First-principles data

Experimentally, UCu2Ge2 (I4/mmm) has a saturation moment per atom of 0.348 μB (single crystal, 2 K, SQUID magnetometry). Calculations on UCu₂Ge₂ [I4/mmm] with DFT-PBE yield a magnetic moment of 0.5 μB/atom. With DFT-r2SCAN, we obtain for GdHf₂TaB₆ [Pm] a magnetic moment of 0.0 μB/atom. With r²SCAN+rVV10, we obtain for NaRu₂O₄ [P-1] a magnetic moment of 0.0 μB/atom. With DFT-r2SCAN, we obtain for AgAuBr2 [C2] a magnetic moment of 0.0 μB/atom. With HSEsol, we obtain for AlBS3 [Cc] a magnetic moment of 0.0 μB/atom. Calculations on Cs₂AgCuO₂ [P2₁/c] with DFT-r2SCAN yield a magnetic moment of 0.0 μB/atom. Calculations on NiPtS2 [Pmmm] with r²SCAN+rVV10 yield a magnetic moment of 0.0 μB/atom. Calculations on Pd₂OCl₂ [I4₁/amd] with DFT-r2SCAN yield a magnetic moment of 0.0 μB/atom. With DFT-r2SCAN, we obtain for Sr₂CaAs₂ [Cmc2₁] a magnetic moment of 0.0 μB/atom. With DFT-r2SCAN, we obtain for Tl₃CuSn₂S₆ [P6₃] a magnetic moment of 0.0 μB/atom. With DFT-PBE, we obtain for Ti₃CN [R3m] a magnetic moment of 0.1 μB/atom. With optB86b-vdW, we obtain for Ta₃SbS₄Cl₂ [C2/m] a magnetic moment of 0.0 μB/atom. Calculations on Cs₂SbO₂(PO₄) [Cmcm] with DFT-r2SCAN yield a magnetic moment of 0.0 μB/atom. With r²SCAN+rVV10, we obtain for SbC2H2I3 [P4/mmm] a magnetic moment of 0.0 μB/atom. Calculations on Mg₂Cd₂Nb₂O₉ [P-3c1] with r²SCAN+rVV10 yield a magnetic moment of 0.0 μB/atom. Calculations on Li₃B₂O₄F [Amm2] with DFT-r2SCAN yield a magnetic moment of 0.0 μB/atom. Calculations on NbFe₄As₂ [P4₂/mnm] with DFT-r2SCAN yield a magnetic moment of 1.4 μB/atom. Calculations on ThGeS [P4/nmm] with r²SCAN+rVV10 yield a magnetic moment of 0.0 μB/atom. With r²SCAN+rVV10, we obtain for Na6MgSe3S [P63mc] a magnetic moment of 0.0 μB/atom. Calculations on Ca₂FeO₃Cl₂ [C2/m] with r²SCAN+U yield a magnetic moment of 0.0 μB/atom. With DFT-r2SCAN, we obtain for BaP₂O₅F₂ [C2] a magnetic moment of 0.0 μB/atom. With DFT-r2SCAN, we obtain for LaFe₃CoP₁₂ [R-3] a magnetic moment of 0.0 μB/atom. Calculations on PrThAl₄ [P6/mmm] with DFT-r2SCAN (remark: 4f moments left out) yield a magnetic moment of 0.0 μB/atom. Calculations on Ti3In [Pm-3m] with DFT-PBE yield a magnetic moment of 0.0 μB/atom.